Computed values

When CdInVF$_{6}$ in C2 is calculated with r2SCAN+U, the hole effective mass along [10−1] is 2.7 m_0, the hole mass along the b-axis is 5.1 m_0 and the hole effective mass along [101] is 28 m_0.
We ran r2SCAN shifted to the HSE06 gap on double half-Heusler Ti$_{2}$Ni$_{2}$InSb and found that its refractive index in the long-wavelength limit is 4.81, its optical permittivity ε$_{opt}$ is 23.1, its optical constant n at 589 nm is 4.58, its birefringence Δn at long wavelengths is 0.009, its optical birefringence at 589 nm is 0.109 and its direct absorption edge (α = 1 μm⁻¹) is 0.83 eV.
We ran HSE12s on Sc$_{2}$PdAu in P4/mmm and found that its N(E) within ~0.4 eV of E$_{F}$ is 0.531 states/eV per atom.
We ran DFT (r2SCAN) on Pd$_{3}$B in Pnma and found that its volume-normalized absorption cross section of a small nanosphere in water (400–700 nm) is 18 μm²/μm³ and its volume-normalized absorption cross section of a small nanosphere in water (700–1350 nm) is 4.5 μm²/μm³.
We ran DFT (r2SCAN) on ScIn2SbTe6 in Pm and found that its conduction-band effective mass is 0.49 m_0.
In experiments on La3InN (Pm-3m), the density is 6.821 g/cm³ (cubic, calculated from X-ray lattice parameter). We ran r2SCAN+rVV10 on antiperovskite La$_{3}$InN in Pm-3m and found that its shear elastic modulus is 46.7 GPa, its modulus of elasticity in tension is 115 GPa, its lateral contraction ratio ν is 0.23, its crystallographic density D$_{x}$ is 6.76 g/cm³, its bulk modulus B is 71.6 GPa and its universal anisotropy index A^U is 0.02.
When Mg$_{4}$Ir$_{7}$As$_{6}$ in Im-3m is calculated with PBEsol with spin–orbit coupling, the dimensionless electron–phonon coupling (EPC) strength λ is 0.36, the percentage of the electron-phonon coupling constant λ from the three lowest branches is 15 %, the critical temperature for superconductivity is 0.10 K, the anisotropic superconducting transition temperature is 0.00 K, the superconducting transition temperature from the McMillan formula is 0.12 K and the T$_{c}$^AD is 0.12 K.
We ran r2SCAN+rVV10 on GaC in P-1 and found that its total magnetic moment per atom is 0.00 Bohr magnetons per atom.
When BaP$_{2}$ in P2$_{1}$/c is calculated with r2SCAN with spin–orbit coupling (remark: The undoped crystal's own electrons and holes change the coefficient by 10 μV/K or more up to 10¹⁸ per cm³ at 600 K and up to 10¹⁹ at 900 K, and the second set's often at heavier doping and lower temperature too. Those values hang on the gap, and on giving electrons and holes the same relaxation time. r2SCAN usually makes a gap too narrow. HSE06 gives these bands a gap of 1.12 eV), the intrinsic electrical conductivity in the most conductive direction divided by the relaxation time at 600 K is 0.0052 ×10¹⁸ per Ω m s, the intrinsic electrical conductivity in the most conductive direction divided by the relaxation time at 900 K is 0.12 ×10¹⁸ per Ω m s, the second-largest principal value of intrinsic σ/τ at 600 K is 0.0032 ×10¹⁸ per Ω m s, the second-largest principal value of intrinsic σ/τ at 900 K is 0.073 ×10¹⁸ per Ω m s, the electrical conductivity divided by relaxation time (undoped, third-best conducting axis, 600 K) is 0.0024 ×10¹⁸ per Ω m s and the electrical conductivity divided by relaxation time (undoped, third-best conducting axis, 900 K) is 0.052 ×10¹⁸ per Ω m s.
We ran DFT (r2SCAN) on HfSi in Cmcm and found that its N(E) within ~0.2 eV of E$_{F}$ is 0.243 states/eV per atom, its average band velocity magnitude at E$_{F}$ is 5.563 10⁵ m/s, its direction-averaged ω$_{p}$ is 3.870 eV and its direction-averaged ρλ is 23.03 10⁻¹⁶ Ω m².
When Sc5Pb3 (P63/mcm) is measured, the formation enthalpy is -490 kJ/mol, or -0.635 eV per atom (by direct synthesis calorimetry). When Sc$_{5}$Pb$_{3}$ in P6$_{3}$/mcm is calculated with optB88-vdW, the ΔE$_{f}$ is -0.50 eV atom⁻¹.
We ran DFT (r2SCAN) on a LaNi$_{2}$B$_{2}$C(112) slab in I4/mmm (B-terminated, with LaNi$_{2}$C beneath) and found that its mean in-plane tensile surface stress is 1.2 N/m.
We ran DFT-PBEsol on TaNi$_{4}$Al$_{3}$ in P4/mmm and found that its elastic modulus C$_{33}$ is 230.3 GPa, its elastic modulus C$_{44}$ is 129.9 GPa, its Poisson's ratio (Hill) is 0.331, its polycrystalline longitudinal sound velocity is 5.791 km/s, its shear sound speed (polycrystalline) is 2.913 km/s and its Debye temperature (elastic) is 422.1 K.
We ran DFT (r2SCAN) on La$_{2}$VIr$_{3}$P$_{4}$ in P-4m2 and found that its magnitude of C$_{Q}$(V) is 1.52 MHz and its highest pure quadrupole resonance frequency of vanadium is 0.326 MHz.
When Y$_{2}$MnO$_{4}$(AsO$_{4}$) in I-4m2 (at 600 K) is calculated with r2SCAN+U, the cubic-to-harmonic force ratio in percent at classical thermal displacements is 22, the 4ph percentage of the scattering rate of heat-carrying modes is 13 and the 100 × κ$_{C}$/(κ$_{P}$ + κ$_{C}$) is 11.
When RbLa$_{4}$Sb$_{2}$AsTe$_{2}$ in R3m is calculated with r2SCAN+rVV10, the calculated band gap is 0.34 eV.
We ran DFT (r2SCAN) on Ni$_{7}$Pt$_{3}$ in C2/m and found that its total DOS at the Fermi energy calculated with SOC is 1.15 per eV per atom and its cohesion energy calculated with SO coupling is 4.83 eV atom⁻¹.
When Y$_{5}$ScN$_{6}$ in C2/m is calculated with r2SCAN with spin–orbit coupling (remark: The undoped crystal's own electrons and holes change the coefficient by 10 μV/K or more up to 10¹⁸ per cm³ at 600 K and up to 10¹⁹ at 900 K, and the second set's often at heavier doping and lower temperature too. Those values, of which some even have their sign reversed, hang on the gap, and on giving electrons and holes the same relaxation time. r2SCAN usually makes a gap too narrow. HSE06 gives these bands a gap of 1.05 eV), the Seebeck coefficient at zero doping and T = 300 K is -429 μV K⁻¹, the Seebeck coefficient at zero doping and T = 600 K is -223 μV K⁻¹ and the Seebeck coefficient at zero doping and T = 900 K is -151 μV K⁻¹.
We ran SCAN on CsNa$_{2}$Sb in Fm-3m and found that its mean atomic volume is 32.6 A^3/atom.
We ran DFT (r2SCAN) on a Co$_{5}$Ni$_{2}$Pt$_{5}$(113) slab in P4/mmm and found that its E$_{surf}$ is 1.82 J/m^2.
When K$_{2}$SrBr$_{4}$ in Pbam (ion: Mn2+, site: Sr) is calculated with r2SCAN+U, scaled to measurement, the photoluminescence (PL) emission energy of divalent manganese from r2SCAN with a Hubbard U correction is 2.09 eV.
We ran HISS on Ga$_{7}$PBi$_{6}$ in I-4m2 and found that its calculated band gap is 0.00 eV.
When Ge(SeO$_{3}$)$_{2}$ in Pa-3 is calculated with DFT (r2SCAN), the optical permittivity ε$_{opt}$ is 3.51, the ionic dielectric constant is 4.22, the refraction index is 1.87, the linear birefringence is 0.000, the normal-incidence reflectance below the band gap is 0.092 and the electronic part of the polarisability (α$_{el}$) is 12.9 Å³ per formula unit.
We ran PBEsol+DMFT on Mn$_{3}$SeO$_{8}$ in P2 (remark: not the ground state) and found that its maximum long-time d-shell magnetic moment in the paramagnetic phase is 2.955 Bohr magnetons and its max. d-shell μ$_{inst}$ is 3.151 Bohr magnetons.
We ran DFT (r2SCAN) on NaNiIO$_{6}$ in P312 and found that its mean energy of the longitudinal polar phonons is 54 meV.
We ran r2SCAN+rVV10 on CsTl$_{2}$IF$_{2}$ in P2$_{1}$/m and found that its average Bader charge of Cs is 0.86 e, its average Bader charge of Tl is 0.72 e, its average Bader charge of I is -0.67 e and its average Bader charge of F is -0.81 e.
When ErRhSi in Pnma is calculated with DFT (r2SCAN), the elastic stiffness constant C$_{44}$ is 94.0 GPa, the elastic stiffness constant C$_{55}$ is 70.8 GPa and the elastic stiffness constant C$_{66}$ is 86.0 GPa.
We ran DFT (r2SCAN) on a self-trapped electron in CuPN$_{2}$ in I-42d (remark: no self-trapped carrier was found) and found that its energy gain upon self-trapping is 0.00 eV.
Experimentally, MnMoO4 (C2/m) has a formation enthalpy of -284.8 kcal/mol (298 K, solution calorimetry). When wolframite-type MnMoO$_{4}$ is calculated with revPBE, the ΔE$_{f}$ is -1.72 eV atom⁻¹.
We ran DFT (r2SCAN) on Sr$_{3}$CaRhO$_{6}$ in R-3c and found that its total magnetic moment per atom is 0.09 Bohr magnetons per atom.
We ran r2SCAN+U on Cs2UCl6 in P-3m1 and found that its mean phonon frequency ⟨ω⟩ for Cs atoms is 45 cm-1, its mean phonon frequency ⟨ω⟩ for U atoms is 101 cm-1 and its mean phonon frequency ⟨ω⟩ for Cl atoms is 138 cm-1.
We ran r2SCAN+rVV10 on BaAuTe$_{2}$ in I-42d and found that its average Bader charge of Ba is 1.40 e, its average Bader charge of Au is -0.36 e and its average Bader charge of Te is -0.52 e.